Computed values

We ran DFT (PBEsol) on Sr3NBi (Pm-3m) and found that its cell parameter a is 5.179 Å, its density is 5.807 g/cm^3, its mean nearest-neighbor separation is 2.804 Å and its avg. distance from Bi to its 12 NNs is 3.662 Å. In the lab, it shows a = 5.207 Å (Guinier powder XRD).
When C_N (site 3 of 5) in Sc7YN8 (#123) (12.5% C) is calculated with DFT (r2SCAN), the cell parameter a is 3.235 Å, the c lattice constant is 18.41 Å, the ⟨dNN⟩ (dopant site, 6-fold coordination) is 2.335 Å and the relative change in mean atomic volume is 1.722 %.
We ran DFT (r2SCAN) on hexagonal La2O2S (P-3m1) (-1% uniaxial strain along [1-100]) and found that its cell parameter a is 4.027 Å, its c lattice constant is 6.975 Å, its density is 5.755 g/cm^3, its mean nearest-neighbor separation is 2.537 Å, its distance from lanthanum to the closest atom in its first coordination shell is 2.412 Å and its longest La bond length in the first coordination shell is 2.423 Å. Measurements on unstrained La2O2S (P-3m1) find a = 4.052 Å (powder XRD) and a density of 5730 kg/m³.
We ran DFT (PBEsol) on potassium dichloroargentate(I) (KAgCl2) (#12) and found that its cell parameter a is 8.262 Å, its b-axis lattice constant is 4.729 Å, its c lattice constant is 7.935 Å, its density is 2.457 g/cm^3, its mean nearest-neighbor separation is 2.502 Å and its avg. distance from Ag to its 2 NNs is 2.298 Å.
When Ta_Nb (next to 12 Co and 4 Nb) in Co8Nb3Ti (#156) (1 in 9) is calculated with DFT (r2SCAN) (remark: doubtful), the cell parameter a is 4.784 Å, the c lattice constant is 7.780 Å, the ⟨dNN⟩ (dopant site, 16-fold coordination) is 2.833 Å and the relative change in mean atomic volume is -0.091 %.
When Ga3Ni2Co (#123) (at 4 GPa) is calculated with DFT (r2SCAN), the cell parameter a is 2.795 Å, the c lattice constant is 8.865 Å, the density is 9.240 g/cm^3, the mean nearest-neighbor separation is 2.463 Å, the distance from cobalt to the closest atom in its first coordination shell is 2.456 Å and the longest Co bond length in the first coordination shell is 2.456 Å.
We ran DFT (r2SCAN) on Ga2AlMn3Sc6C3 (#12) and found that its cell parameter a is 9.773 Å, its b-axis lattice constant is 6.411 Å, its c lattice constant is 7.400 Å, its density is 4.650 g/cm^3, its mean nearest-neighbor separation is 2.223 Å and its β (conventional cell) is 101.1 deg.
We ran DFT (PBEsol) on Ni5Pt4 (#139) and found that its cell parameter a is 7.805 Å, its c lattice constant is 3.716 Å, its density is 15.75 g/cm^3 and its mean nearest-neighbor separation is 2.515 Å.
When α-trizinc diphosphide (#137) is calculated with optB88-vdW, the cell parameter a is 8.129 Å and the c lattice constant is 11.460 Å. Experimentally, it has a = 8.11, c = 11.47 Å (Zn3P2 type).
When orthorhombic LuFeO3 (Pnma) is calculated with r²SCAN+D3, the cell parameter a is 5.543 Å, the b-axis lattice constant is 7.533 Å and the c lattice constant is 5.173 Å. In the lab, it shows a = 5.547, b = 7.565, c = 5.213 Å (diffraction, on the paper's own axes).
We ran DFT (r2SCAN) on hafnium tin carbide MAX phase and found that its cell parameter a is 3.329 Å and its c lattice constant is 14.432 Å. Experimentally, it has a = 3.32, c = 14.39 Å (211 MAX phase).
When Rh5W3 (#38) (at 3 GPa) is calculated with DFT (r2SCAN), the cell parameter a is 4.377 Å, the b-axis lattice constant is 5.448 Å, the c lattice constant is 9.535 Å, the density is 15.57 g/cm^3, the mean nearest-neighbor separation is 2.688 Å and the distance from tungsten to the closest atom in its first coordination shell is 2.683 Å.